Simulation summary

When a La atom occupying an Y lattice site in ScY₄Se₄ (I4/m) (1 in every 16 substituted) is calculated with HSE, the energy of substitution is -0.20 eV.
When LiCrO2 (Fd-3m) is calculated with r2SCAN+U, the maximum on-site magnetic moment is 2.41 μ_B, the μ_0M_s is 0.00 T and the min(E_non-FM) − E_FM is -45 meV per magnetic atom. Measurements on LiCrO2 (R-3m) find an ordered moment of 2.68 μB (for Cr, give or take 0.13).
When PdK₂Po₂ (Immm) is calculated with r2SCAN+rVV10, the energy above the ground-state hull is 10 meV per atom, the cohesive energy (E_coh) is 2.99 eV per atom, the crystal density is 5.87 g/cm³ and the DFT+SOC formation energy is -0.686 eV per atom.
We ran r²SCAN on PdLa₂Ge₂ (I4₁md) and found that its cell volume per atom is 24.8 Å^3/atom.
We ran N12 on AuAgNa₂Te₂ (P6̄m2) and found that its cell volume per atom is 26.4 Å^3/atom.
We ran r²SCAN on Heusler SnPd₂Mn and found that its cell volume per atom is 16.4 Å^3/atom. As measured, it has a volume of 16.25 Å³/atom (diffraction).
We ran r²SCAN on Al₃Au₅ (P4/mmm) and found that its Au-5d N(E_F) per eV per Au atom is 0.055 and its Al-3p N(E_F) per eV per Al atom is 0.23.
When Sc vacancy in Sc3In3ZrSe8 (R-3m) (in the growth that favours it most) is calculated with r2SCAN+rVV10 with HSE06 band edges (remark: further charges may be stable), the E_f(q = 0, E_F = E_VBM) is 1.10 eV, the E_f(q = -1, E_F = E_VBM) is 1.10 eV, the E_f(q = -2, E_F = E_VBM) is 1.12 eV and the E_f(q = -3, E_F = E_VBM) is 1.15 eV.
When InNi₂Mg₃ (Fd3̄m) is calculated with r²SCAN, the formation energy per atom is -0.17 eV per atom.
When Bi₂AgRh₂Mg₅ (P4/mbm) is calculated with r²SCAN, the formation energy per atom is -0.20 eV per atom.
When Rh₂MoW (Pmm2) is calculated with r²SCAN, the worst-axis ρ_0λ is 8.07 ×10⁻¹⁶ Ω m².
When chalcopyrite AlAgTe₂ is calculated with HSE, the computed E_gap is 2.07 eV. Measurements on it find a band gap of 2.27 eV (300 K, room-temperature measurement quoted from Tell et al.).
When SnZnF₆ (R3̄) (+3% isotropic strain within the (0001) plane) is calculated with GGA-PBEsol, the lowest q = 0 optical phonon frequency ν_opt (minus sign if imaginary) is 85.67 cm-1, the direction-averaged optical dielectric constant is 2.347, the directionally averaged long-wavelength refractive index is 1.532 and the refractive index difference n_e − n_o is 0.005.
When the (110) surface of Ba2PdO3 (Immm) (ending in half a plane of O over Ba2PdO2) is calculated with r²SCAN, the outward displacement of the outermost O atoms relative to the slab centre is -0.35 angstrom.
When CuYO₃ (Pnma) is calculated with HSE, the computed min. direct gap is 1.71 eV and the computed E_gap with SO coupling is 1.65 eV.
When CaTi2SnO6 (Amm2) is calculated with r²SCAN (remark: signs depend on the cell's orientation), the piezoelectric coefficient d15 is -21.5 pC/N, the piezoelectric coefficient d24 is -32.5 pC/N, the piezoelectric coefficient d31 is 4.6 pC/N, the piezoelectric coefficient d32 is 0.1 pC/N and the piezoelectric coefficient d33 is -21.9 pC/N.
When Mo₃WSe₄S₄ (P3m1) is calculated with r2SCAN+rVV10 shifted to the HSE06 gap, the computed onset–gap separation (E_onset − E_gap) is 0.92 eV, the photon energy hν at the 10 per micron onset of direct absorption is 2.09 eV, the α_dir(589 nm) is 11 per μm and the ideal solar cell efficiency for a 0.5 μm thick absorber with direct absorption only is 11.2 %.
We ran r2SCAN+U on CrMn₃LiO₈ (R3m) and found that its μ_0M_s is 1.03 T.
We ran r²SCAN on RuV₂Ti (F4̄3m) (under 3 GPa pressure) and found that its cell volume per atom is 13.6 Å^3/atom.
When Ga₃LaCaOS₆ (P2₁) is calculated with r²SCAN (remark: signs depend on the cell's orientation), the piezoelectric constant e34 is -0.05 C/m2 and the piezoelectric constant e36 is 0.12 C/m2.
We ran GGA-PBEsol on Ca4SSe3 (Cmmm) (-1.2% biaxial strain in the (001) plane) and found that its cell volume per atom is 24.1 Å^3/atom.
We ran r2SCAN+U+rVV10 on CuSnN₂H₁₂O₆ (P1̄) and found that its total magnetic moment per atom is 0.00 μB/atom.
When NbRuBa₂O₆ (I4₁/amd) (double counting: following, bands: pbesol, kelvin: 600) is calculated with PBEsol+DMFT at 600 K, paramagnetic, the paramagnetic DMFT band gap is 0.0 eV, the m*/m_band (DMFT) is 1.93, the Sommerfeld constant per formula unit calculated within DMFT is 16.0 mJ/(mol K²), the maximum single-axis long-lived local moment of the paramagnetic phase from DMFT is 0.58 μ_B and the largest instantaneous local magnetic moment along one axis from DMFT is 1.39 μ_B.
We ran r²SCAN on In₂Ca₅N₄ (Cmce) and found that its logarithmic volume derivative of the magnetic moment is 0.23 and its bulk modulus under hydrostatic loading is 71.4 GPa.